compound & symmetry & case & observed & method & remark & result \\
\hline
Ge2 Ir4 La1 & P4$_{2}$/mnm & - & - & r²SCAN & - & states at Fermi level with spin-orbit coupling 0.42 per eV per atom \\
Al3 I1 Te3 & Pnma & - & - & r2SCAN+rVV10 & - & bulk over shear modulus 1.63; longitudinal sound speed 2.72 km/s; transverse sound speed 1.58 km/s; mean sound speed 1.75 km/s; Debye temperature 163 K; minimum lattice thermal conductivity 0.32 W/(m K) \\
Ce2Pt4BeSi3 & P-4m2 & - & - & r²SCAN & - & nearest neighbours (Pt–Si) 2.41 Å; nearest neighbours (Pt–Be) 2.42 Å; nearest neighbours (Ce–Be) 3.16 Å \\
scheelite-type BaWO$_{4}$ & I4$_{1}$/a & [110]–[001] shear strain: +3.6% & unstrained BaWO4 (I41/a): refractive index = 1.84 & HSE06+BSE & - & binding energy of the lowest direct exciton 2.073 eV; energy of the lowest bright exciton 4.721 eV; refractive index at 589 nm with excitons 1.915 \\
Ca2Sn3O8 & C2/m & (100) surface & - & r²SCAN & - & surface ionization energy 4.4 eV \\
Co2 F6 Fe1 & P4$_{2}$/mnm & - & - & r2SCAN+U shifted to the HSE06 gap & - & refractive index at long wavelengths 1.55; electronic permittivity 2.39; refractive index at 589 nm 1.56; birefringence at long wavelengths 0.014; birefringence at 589 nm 0.014; Abbe number 62 \\
Mg2InPN4 & Pmn21 & In vacancy & - & r2SCAN with HSE06 band edges & - & unpaired electrons (charge -1) 2; unpaired electrons (charge -2) 1; unpaired electrons (charge -3) 0.00 \\
CuNiTe2 & P-4m2 & - & - & r2SCAN+rVV10 & - & reflectance (450 nm) 38 %; reflectance (550 nm) 38 %; reflectance (633 nm) 63 %; reflectance (650 nm) 66 % \\
C24H16F4N2O4 & P-1 & - & - & r2SCAN+rVV10 & - & hole mass (at 11° from [011]) 5.2 m_e; hole mass (at 21° from the normal to the bc plane) 8.7 m_e; hole mass (at 29° from [01−1]) 41 m_e \\
Au4 Hf1 Sn4 Zr2 & I-42m & - & - & r²SCAN & - & energy above hull 0.0 meV/atom; cohesive energy 4.53 eV/atom; density 10.12 g/cm³; formation energy with spin-orbit coupling -0.525 eV/atom \\
CsLuFeS3 & Cmcm & - & - & r2SCAN+rVV10 & - & nearest neighbours (Fe–S) 2.30 Å; nearest neighbours (Lu–S) 2.68 Å; nearest neighbours (Cs–S) 3.49 Å \\
A15 V$_{3}$Ge & - & - & bulk modulus = 170 GPa (300 K) & r²SCAN & - & highest mode slope 3.3 cm-1/GPa; highest mode Gruneisen parameter 2.33; least Gruneisen parameter of modes from 50 cm-1 0.6; bulk modulus 197 GPa \\
amorphous Si–Al–La–O–N (20.7 at.% Si, 12.2 at.% Al, 7.7 at.% La, 36.3 at.% O and 23.2 at.% N) & - & - & - & HSE06 & a learned potential made the glass & calculated gap with tail states 4.193 eV \\
cubic InN & - & Zn substituting for In (Zn$_{\mathrm{In}}$), Δμ from equilibrium with the host's decomposition products & - & r2SCAN with HSE06 band edges & - & formation energy with Fermi level in mid gap 1.98 eV \\
Ag4RhF7 & C2/m & - & - & r2SCAN+SOC & - & valence spin splitting 0.00 meV; valence spin splitting coefficient α 0.00 eV Å; conduction spin splitting 0.00 meV; conduction spin splitting coefficient α 0.00 eV Å \\
Na1 O2 S1 & P2/c & - & - & r²SCAN & - & electron Frohlich coupling 7.47; hole Frohlich coupling 7.09; mean longitudinal polar phonon 36 meV \\
Mn1 O8 S2 Sr1 & R-3 & - & - & r2SCAN+U & - & electron mass (in the ab plane) 0.85 m_e; electron mass (along c) 0.91 m_e \\
Ni13 Pt3 & Amm2 & - & - & r²SCAN & - & resistivity times mean free path along worst axis 7.80 ×10⁻¹⁶ Ω m²; spin polarisation of current 38 % \\
NiRhCu & P21/m & - & - & r2SCAN+SOC & - & orbital moments (spins along b, Ni) 0.059 μB \\
CaPd(BO3)2 & R-3 & at 300 K & - & r²SCAN & - & lattice thermal conductivity (a) 17 W/(m K); lattice thermal conductivity (b) 17 W/(m K); lattice thermal conductivity (c) 8.2 W/(m K) \\
Na2GeO3 & Cmc21 & - & - & AMSET without the carriers' screening of phonons (r2SCAN's bands fitted to HSE06's, with spin-orbit coupling) & - & share of polar phonons in the pure crystal's scattering of electrons at 900 K 96 %; ratio of the best axis's peak power factor with electrons at 900 K by AMSET to the worst axis's at that doping 1.1; peak power factor with electrons at 900 K by AMSET along the best axis 2.0 μW/(cm K²); conductivity with 10¹⁹ electrons per cm³ at 900 K by AMSET 9 S/cm; mobility with 10¹⁹ electrons per cm³ at 900 K by AMSET 6 cm²/(V s) \\
alpha-BeI$_{2}$ & Ibam & absolute temperature 300 K & - & r2SCAN+rVV10 & - & median speed (heat carriers along the best direction) 1.8 km/s; median lifetime (heat carriers along the best direction) 5.7 ps \\
Sc4GeBr6 & Pbam & - & - & r2SCAN+rVV10 & - & plasma frequency 1.72 eV; rms Fermi velocity 2.84 ×10⁵ m/s; resistivity times mean free path 50.3 ×10⁻¹⁶ Ω m²; lowest plasma frequency 0.54 eV; highest plasma frequency 2.88 eV; resistivity times mean free path along best axis 18.7 ×10⁻¹⁶ Ω m² \\
Ag$_{2}$BaS$_{2}$ (10-11)/Na$_{3}$P (0001), coincidence cell 2 & - & - & - & r2SCAN+rVV10 & - & work of separation 0.799 J/m²; shortest distance across 2.38 Å; interface dipole 1.04 eV \\
Al1 N1 O1 Zn1 & Pca2$_{1}$ & - & - & r2SCAN shifted to the HSE06 gap & - & refractive index at 589 nm (along a) 2.11; refractive index at 589 nm (along b) 1.97; refractive index at 589 nm (along c) 2.12 \\
La3LuN2Se2F2 & Cm & - & - & HSE06 & - & calculated band gap 2.7 eV \\
Al1 O4 Ta1 & I4$_{1}$/a & - & - & HSE06 & - & calculated least direct gap 5.33 eV; calculated band gap with spin-orbit coupling 5.28 eV; calculated least direct gap with spin-orbit coupling 5.33 eV \\
Ga$_{2}$AsP (100) [zincblende (110)]/rhombohedral BaTiO$_{3}$ (11-20) & - & - & - & r2SCAN+rVV10 & - & work of separation 1.26 J/m²; shortest distance across 1.96 Å; interface dipole 1.97 eV \\
Ba2 Pt3 Rh1 Sn4 & P-4m2 & - & - & r²SCAN & - & absorption of a small sphere in water (400 to 700 nm) 28 μm²/μm³; absorption of a small sphere in water (700 to 1350 nm) 5.6 μm²/μm³ \\
zinc-blende CdTe & F-43m & In on Cd's site next to P on Te's site & - & HSE06 & shallow levels aren't counted & only stable charge 0 e \\
Hg1 K2 Se2 & C2/m & - & - & r2SCAN+SOC & - & r2SCAN gap with the coupling 1.98 eV \\
Al1 Hf5 Sn3 & P6$_{3}$/mcm & - & - & r²SCAN & - & shear modulus 74.9 GPa; Young's modulus 186 GPa \\